First-principles data

compound & space group & functional & result & experimental value \\
\hline
PdAl$_{4}$Si & I4$_{1}$/amd & r2SCAN meta-GGA & E_above_hull 4 meV atom⁻¹; E$_{coh}$ per atom 4.19 eV/atom; density of states at the Fermi level 0.26 per eV per atom; unrenormalized Sommerfeld coefficient γ$_{0}$ 3.60 mJ/(mol K²); crystal density 3.86 g/cm3 & - \\
Co$_{2}$MnSn & P4/mmm & r2SCAN meta-GGA & E_above_hull 89 meV atom⁻¹; E$_{coh}$ per atom 4.03 eV/atom; density of states at the Fermi level 0.60 per eV per atom; unrenormalized Sommerfeld coefficient γ$_{0}$ 5.64 mJ/(mol K²); crystal density 9.11 g/cm3; E$_{form}$ (SOC) -0.042 eV/atom & Co2MnSn (Fm-3m): formation enthalpy = -62.41 kJ/mol (powder, 298 K, high-temperature direct synthesis calorimetry) \\
La$_{4}$CuAu$_{3}$ & Pmm2 & r2SCAN meta-GGA & E_above_hull 11 meV atom⁻¹; E$_{coh}$ per atom 4.44 eV/atom; density of states at the Fermi level 0.64 per eV per atom; unrenormalized Sommerfeld coefficient γ$_{0}$ 12.08 mJ/(mol K²); crystal density 9.24 g/cm3; E$_{form}$ (SOC) -0.730 eV/atom & - \\
Hf$_{3}$Ru$_{4}$Sn & Pmmm & r2SCAN meta-GGA & E_above_hull 37 meV atom⁻¹; E$_{coh}$ per atom 6.68 eV/atom; density of states at the Fermi level 0.06 per eV per atom; unrenormalized Sommerfeld coefficient γ$_{0}$ 1.20 mJ/(mol K²); crystal density 13.15 g/cm3; E$_{form}$ (SOC) -0.743 eV/atom & - \\
AgAuZn & P$\bar{6}$m2 & r2SCAN meta-GGA & E_above_hull 48 meV atom⁻¹; E$_{coh}$ per atom 2.71 eV/atom; density of states at the Fermi level 0.27 per eV per atom; unrenormalized Sommerfeld coefficient γ$_{0}$ 1.89 mJ/(mol K²); crystal density 12.4 g/cm3; E$_{form}$ (SOC) -0.127 eV/atom & - \\
CsCl-type EuS & - & r2SCAN meta-GGA & E_above_hull 334 meV atom⁻¹; E$_{coh}$ per atom 4.69 eV/atom; density of states at the Fermi level 0.26 per eV per atom; unrenormalized Sommerfeld coefficient γ$_{0}$ 1.22 mJ/(mol K²); crystal density 6.65 g/cm3 & EuS (Fm-3m): cohesive energy = 204.8 kcal/mol (298 K); EuS (cubic, Fm-3m): density = 5.75 g/cm³ (theoretical density) \\
BiPt$_{3}$O$_{6}$ & Cmmm & r2SCAN meta-GGA & E_above_hull 93 meV atom⁻¹; E$_{coh}$ per atom 4.34 eV/atom; density of states at the Fermi level 0.25 per eV per atom; unrenormalized Sommerfeld coefficient γ$_{0}$ 5.8 mJ/(mol K²); crystal density 11.65 g/cm3; E$_{form}$ (SOC) -0.672 eV/atom & - \\
Zr$_{5}$Pb$_{3}$Te & P6$_{3}$/mcm & r2SCAN meta-GGA & E_above_hull 35 meV atom⁻¹; E$_{coh}$ per atom 4.85 eV/atom; density of states at the Fermi level 0.29 per eV per atom; unrenormalized Sommerfeld coefficient γ$_{0}$ 6.21 mJ/(mol K²); crystal density 9.55 g/cm3; E$_{form}$ (SOC) -0.503 eV/atom & - \\